DFT results

HSE run on SrAgZn2F8 (I-4) finished: max abs(m) in Ag atomic spheres = 0.68 μ_B
HSE run on Mn2ThO6 (C2/m) finished: max abs(m) in Mn atomic spheres = 2.58 μ_B
HSE run on Mg2NiNb2O8 (C2/c) finished: max abs(m) in Ni atomic spheres = 1.72 μ_B
HSE run on FePO4 (Cmcm) finished: max abs(m) in Fe atomic spheres = 4.03 μ_B; vs lab value: FePO4 (Pnma): ordered moment = 4.15 μB (for Fe, at 2 K, by neutron diffraction, on a powder)
HSE run on Sr2Pt7O18 (P-1) finished: max abs(m) in O atomic spheres = 0.57 μ_B, max abs(m) in Pt atomic spheres = 0.29 μ_B
HSE run on BaSrYCu4O8 (Amm2) finished: max abs(m) in Cu atomic spheres = 0.70 μ_B
HSE run on Fr3Mn2I8 (R-3m) finished: max abs(m) in Mn atomic spheres = 4.40 μ_B
HSE run on SrCoF4 (P21) finished: max abs(m) in Co atomic spheres = 2.63 μ_B
HSE run on LiLa2Fe2Po2O12 (P3) finished: max abs(m) in Fe atomic spheres = 4.08 μ_B, max abs(m) in Po atomic spheres = 0.10 μ_B, max abs(m) in O atomic spheres = 0.10 μ_B
HSE run on FrTi2Cl7 (P21/m) finished: max abs(m) in Ti atomic spheres = 0.78 μ_B
HSE run on Cu6MnO8 (Fm-3m) finished: max abs(m) in Mn atomic spheres = 3.77 μ_B, max abs(m) in Cu atomic spheres = 0.67 μ_B
HSE run on Cs2V4O9 (I-42d) finished: max abs(m) in V atomic spheres = 0.69 μ_B
HSE run on Rb2NaCrOF5 (Fmm2) finished: max abs(m) in Cr atomic spheres = 1.69 μ_B, max abs(m) in O atomic spheres = 0.20 μ_B
HSE run on strontium nickel tungstate (Sr2NiWO6) (C2/m) finished: max abs(m) in Ni atomic spheres = 1.73 μ_B; vs lab value: Sr2NiWO6 (tetragonal B-site ordered double perovskite, I4/m): ordered moment = 1.9 μB (for Ni, 1.5 K, neutron powder diffraction)
HSE run on K2Fe(SO4)2·2H2O (P-1) finished: max abs(m) in Fe atomic spheres = 3.50 μ_B
HSE run on Fe2Si2O7 (P21/c) finished: max abs(m) in Fe atomic spheres = 3.85 μ_B, max abs(m) in O atomic spheres = 0.17 μ_B